In the lab, Ru2Si3 (Pbcn) shows a band gap of 0.7 eV (orthorhombic, resistivity vs temperature). According to DFT (r2SCAN), orthorhombic Ru2Si3 has a r²SCAN energy gap without spin-orbit interaction of 0.66 eV.
At the r2SCAN+U level, MnFe2F6 [P42/mnm] shows a bulk modulus K of 104 GPa.
At the hybrid DFT (HSE06) level, MgZn7Se8 [F-43m] shows a high-frequency dielectric constant ε∞ of 5.81, a refractive index of 2.41, a n_max − n_min of 0.000, a reflectance in the transparent region below the gap of 0.171 and an αe of 54.5 Å³ per formula unit.
According to r2SCAN with HSE06 band edges, Sc on the Mo site (Sc_Mo) in Sc2Mo3O12 [Pbcn] (site 8d at 0.14 0.4 0.38, in the growth that favours it most) has a formation energy (charge -3, Fermi level at VBM) of 15.01 eV.
At the r2SCAN shifted to the HSE06 gap + spin-orbit coupling level, K4Ac3BiO8 [R-3m] shows a n(0) of 1.98, a high-frequency dielectric constant ε∞ of 3.90, a refractive index n (λ = 589 nm) of 2.05, a long-wavelength refractive-index anisotropy of 0.126, a Δn(589 nm) of 0.147 and an Abbe number of 18.
At the DFT (r2SCAN) level, K2MgMo2O8·2H2O [P-1] shows a ΔE(VB1–VB2) of 0.05 eV.
According to r2SCAN + spin-orbit coupling, K2Cu2GeS4 [P2/c] has an undoped Seebeck coefficient along the best-conducting direction at 900 K of -852 uV/K and a thermopower S at 900 K (undoped, direction of second-highest electrical conductivity) of -589 uV/K.
According to DFT (PBEsol), MgTe [F-43m] (at 1.5 GPa) has an effective mass of electrons of 0.17 m₀.
When TiO2 (brookite, Pbca) is measured, the mean surface energy is 1 J/m² (calorimetry). At the Buckingham (force field) level, the brookite TiO2(010) surface [Pbca] (13.8 Å film) shows a surface formation energy of 2.2 J m-2.
According to DFT (r2SCAN), LaNi2Ga3 [Cmcm] has a C44 of 60.3 GPa, a C55 of 57.3 GPa and a C66 of 52.5 GPa.
According to DFT (r2SCAN), CuSnF6 [P-1] has a bulk modulus K of 28 GPa.
At the DFT (r2SCAN) level, MgNbVO6 [P42nm] shows a n (E ⊥ c) of 2.675 and an index of refraction for c-polarized light of 2.686.
According to DFT (r2SCAN), Y3Ag2 [Pbam] has a ρλ product along the least favorable axis of 65.3 ×10⁻¹⁶ Ω m².
At the DFT (r2SCAN) level, BaPtCuSb2 [P4/nmm] shows an imaginary dielectric function ε2 (interband only) at 3 eV of 12 and an imaginary dielectric function ε2 (interband only) at 5 eV of 7.4.
According to DFT (r2SCAN), CaNiRuAs2 [I-4m2] has a width of the hyperbolic region of 0.00 eV and a mean ε2 over 800–2500 nm (interband only, no Drude term) of 31.
According to DFT (r2SCAN), C on O's site next to F on O's site in β-Ga2O3 [C2/m] (remark: the host may rearrange around C_O–F_O(+3); the host may rearrange around C_O(+2)) has an association energy ((C_O-F_O)^••• from C_O^•• + F_O^•, positive if bound) of -0.33 eV.
According to MACE-MPA-0 (machine-learned potential), Rb2TlInO4 [P2/m] has a bulk modulus K of 72 GPa.
When Nd2Te3 (Pnma) is measured, a = 12.186, b = 4.387, c = 11.869 Å (153 K, diffraction, on the paper's own axes). According to r2SCAN+D4, Nd2Te3 [Pnma] has a cell length a of 12.309 Å, a lattice parameter b of 4.419 Å and a c-axis lattice parameter of 12.018 Å.
According to r2SCAN+U, NiIn2GeO6 [R3] has a bulk modulus K of 179 GPa.
At the r2SCAN+rVV10 with HSE06 band edges level, the cubic BaZrO3(110)/cubic InAs(110) heterojunction shows an Ev(BaZrO3) - Ev(InAs) of -3.14 eV and an Ec(BaZrO3) - Ec(InAs) of 1.24 eV.
According to DFT (PBEsol), CdIn2HfO6 [R3] has a calculated band-gap energy of 1.8 eV.
According to DFT (r2SCAN), PtSnSb [P21/c] has a 5d-projected electron count per Pt site in the occupied bands of 9.0, a Pt 5d-band center vs. EF (occupied states) of -3.78 eV, a 5s-projected electron count per Sn site in the occupied bands of 1.5, a Sn 5s-band center vs. EF (occupied states) of -7.09 eV, a 5p-projected electron count per Sn site in the occupied bands of 2.5 and a Sn 5p-band center vs. EF (occupied states) of -3.09 eV.
According to DFT (r2SCAN), Sc2NiZn3 [R-3m] has a Sc 3d projected DOS at the Fermi level (states/eV per Sc atom) of 0.98, a Ni 3d projected DOS at the Fermi level (states/eV per Ni atom) of 0.57 and a Zn 3d projected DOS at the Fermi level (states/eV per Zn atom) of 0.016.
At the r2SCAN+rVV10 with HSE06 band edges level, Mg on La's site in La3Au3Bi4 [I-43d] (in the growth that favours it most) shows a formation energy (charge 0, Fermi level at VBM) of 1.43 eV and a formation energy (charge -1, Fermi level at VBM) of 1.44 eV.
At the BLYP level, ScHfTaO6 [P42nm] (remark: doubtful: it includes the strain energy of another functional's geometry) shows an E_form of -3.5 eV/atom.
At the r2SCAN+rVV10 level, Ga2O3-doped SnO2 glass (13.6 mol% Ga2O3) (remark: a learned potential made the glass) shows a mean Born effective charge of gallium of 3.08 e, a mean Born effective charge of oxygen of -2.05 e and a mean Born effective charge of tin of 4.10 e.
According to DFT (r2SCAN), chalcopyrite MgGeP2 (temperature: 300) has a lattice thermal conductivity along the most conductive direction at 300 K (BTE, r2SCAN) of 25.84 W/mK, a direction-averaged phonon thermal conductivity of the isotopically pure crystal at 300 K from the Boltzmann transport equation with r2SCAN of 24.98 W/mK, a Γ_4ph/Γ_total of heat-carrying phonons at 300 K (r2SCAN, BTE) of 6.4 %, a Λ50 at 300 K (phonon BTE, r2SCAN) of 198.5 nm, a r2SCAN-BTE κl ∥ a at 300 K of 22.56 W/mK and a b-axis lattice thermal conductivity at 300 K from the Boltzmann transport equation with r2SCAN of 22.56 W/mK.
At the hybrid DFT (HSE06) level, Ba2AmMoO6 [C2/m] shows a calculated band-gap energy of 1.2 eV.
According to DFT (r2SCAN), La4Cu2Ag5 [P2/m] has a C44 of 15.9 GPa, a C55 of 12.6 GPa, a C66 of 20.4 GPa, a C15 of -5.7 GPa, a C25 of 0.7 GPa and a C35 of -3.5 GPa.
At the DFT (r2SCAN) level, CuGaSeS [Cc] shows a distance between the nearest copper and sulfur atoms of 2.27 Å, a distance between the nearest gallium and sulfur atoms of 2.31 Å and a distance between the nearest gallium and selenium atoms of 2.41 Å.
According to DFT (r2SCAN), Ag2In3Sn4 [C2/m] has a plasma energy of 6.32 eV, an rms band velocity at the Fermi level of 9.50 ×10⁵ m/s, a resistivity–mean free path product (ρλ) of 12.3 ×10⁻¹⁶ Ω m², a minimum plasma frequency of 5.67 eV, a largest principal value of ωp of 6.97 eV and a ρ × λ (best axis) of 10.5 ×10⁻¹⁶ Ω m².
According to SevenNet-0 (machine-learned potential), Pt3Al [Pm-3m] (+1.6% biaxial strain in the (110) plane) has a strain energy per atom of 5.838 meV/atom and a direction-averaged in-plane stress σip (positive for tension) of 3.932 GPa.